{"formula": "ZrTiPt₂Si₂", "sg": "R3m, No. 160", "case": "neutral Pt monovacancy (VPt) (next to 4 Si, 1 Ti and 3 Zr), relative to the pure elements, supercell of 24 atoms", "xc": "rSCAN", "remark": "doubtful: it includes the strain energy of another functional's geometry", "formation energy [eV]": 2.77}
{"formula": "beta-MoO3", "sg": "P21/c", "case": "(010) surface, ending in O over half a plane of O and Mo", "xc": "DFT-r2SCAN", "outer atoms move out from slab middle (O) [Å]": 0.21}
{"formula": "RbAuS", "sg": "Cmcm, No. 63", "xc": "r2SCAN0", "calculated band gap [eV]": 3.85}
{"formula": "ZrCo₄As₂", "sg": "P4₂/mnm, No. 136", "xc": "DFT-r2SCAN", "calculated band gap [eV]": 0.00}
{"formula": "Cs2NaLiMn2Te4", "sg": "C222", "xc": "PET-OMat-S (machine-learned potential)", "remark": "not the ground state", "formation energy [eV per atom]": -0.75}
{"formula": "In4Al2Sb3As3", "sg": "P-4m2", "case": "-1.2% biaxial strain in the (001) plane", "xc": "DFT-HSE06", "calculated band gap [eV]": 0.40}
{"formula": "La₈P₃Se₅", "sg": "R3̄m, No. 166", "xc": "r2SCAN+rVV10", "bulk modulus [GPa]": 76}
{"formula": "NbV2", "sg": "P63/mmc", "case": "(10-10) surface, 4.4 Å film", "xc": "DFT-PBEsol", "work function [eV]": 4.20}
{"formula": "TiCoRhPt", "sg": "Pmmm", "xc": "DFT-r2SCAN", "site moments (Ti) [μB]": -0.36, "site moments (Co) [μB]": 1.84, "site moments (Rh) [μB]": 0.34, "site moments (Pt) [μB]": 0.08}
{"formula": "Rb₂Co₂O₃", "sg": "Pnma, No. 62", "xc": "r2SCAN+U shifted to the HSE06 gap", "onset of direct absorption at 1 per μm [eV]": 3.48, "calculated onset above band gap [eV]": 0.69, "onset of direct absorption at 10 per μm [eV]": 4.11, "direct absorption at 589 nm [per μm]": 0.00, "efficiency of an ideal solar cell 0.5 μm thick by direct absorption [%]": 1.8}
{"formula": "CsVSe₃", "sg": "C222₁, No. 20", "xc": "DFT-PBEsol", "bulk modulus [GPa]": 21}
{"formula": "Ca₃Rh", "sg": "Cmcm, No. 63", "xc": "r2SCAN+rVV10", "reflectance (450 nm) [%]": 49, "reflectance (550 nm) [%]": 54, "reflectance (633 nm) [%]": 56, "reflectance (650 nm) [%]": 57}
{"formula": "TlFeIrO₆", "sg": "P312, No. 149", "xc": "r2SCAN+U", "mean Bader basin volume (Tl) [Å³]": 16.0, "mean Bader basin volume (Fe) [Å³]": 7.4, "mean Bader basin volume (Ir) [Å³]": 10.7, "mean Bader basin volume (O) [Å³]": 12.4}
{"formula": "Cs2HAuBr6", "sg": "I4/mmm", "case": "on the lattice of Cs2HAuI6", "xc": "DFT-HSE06", "electron effective mass [electron masses]": 1.50}
{"formula": "Lu4In2O9", "sg": "P-3c1", "case": "gap: G0W0", "xc": "derived from HSE06, and from the Bethe-Salpeter equation (on r2SCAN's bands, from G0W0's gap), with any spin-orbit correction", "photon energy of the first bright exciton, with its try's spin-orbit shift [eV]": 4.97}
{"formula": "MgSbTe2I", "sg": "R-3m", "xc": "rev-vdW-DF2", "barrier to sliding, at the harder gap if there are two [meV/Å²]": 3.25}
{"formula": "film of ZrCu₅ on 3C-SiC(100)", "xc": "r2SCAN with HSE06 band edges", "remark": "this method failed its lab check", "electron barrier [eV]": 0.66, "hole barrier [eV]": 1.56}
{"formula": "LiNbO3-type zinc metatitanate", "sg": "R3c, No. 161", "xc": "DFT-r2SCAN", "bulk over shear modulus": 2.48, "longitudinal sound speed [km/s]": 7.58, "transverse sound speed [km/s]": 3.88, "mean sound speed [km/s]": 4.35, "Debye temperature [K]": 596, "minimum lattice thermal conductivity [W/(m K)]": 1.8}
{"formula": "InSbS", "sg": "Cm, No. 8", "case": "absolute temperature 300 K", "xc": "r2SCAN+rVV10", "median speed (heat carriers along the worst direction) [km/s]": 1.1, "median lifetime (heat carriers along the worst direction) [ps]": 47}
{"formula": "SbSe₂", "sg": "C2/m, No. 12", "case": "nanosheet, 2-layer", "xc": "TASK", "remark": "doubtful", "surface ionization energy [eV]": 4.99}
{"formula": "rhombohedral elemental bismuth", "xc": "r2SCAN+rVV10", "bulk modulus [GPa]": 35, "observed": "bulk modulus 34.23 GPa (single crystal, 4.2 K, from ultrasonic pulse-echo elastic constants)"}
{"formula": "CaRh₂Zn₃", "sg": "P6/mmm, No. 191", "xc": "DFT-r2SCAN", "width of hyperbolic range [eV]": 0.00, "mean interband ε2 from 800 to 2500 nm": 37}
{"formula": "stannic iodate (Sn(IO₃)₄)", "sg": "P1̄, No. 2", "case": "Cr replacing Sn (CrSn)", "xc": "DFT-HSE06", "remark": "further charges may be stable", "transition level above valence band (+1/0) [eV]": 0.75, "transition level below conduction band (+1/0) [eV]": 3.46, "transition level above valence band (0/-1) [eV]": 1.11, "transition level below conduction band (0/-1) [eV]": 3.10}
{"formula": "SrSc₂Ir₉", "sg": "R3̄m, No. 166", "xc": "DFT-r2SCAN", "absorption of a small sphere in water (400 to 700 nm) [μm²/μm³]": 11, "absorption of a small sphere in water (700 to 1350 nm) [μm²/μm³]": 3.0}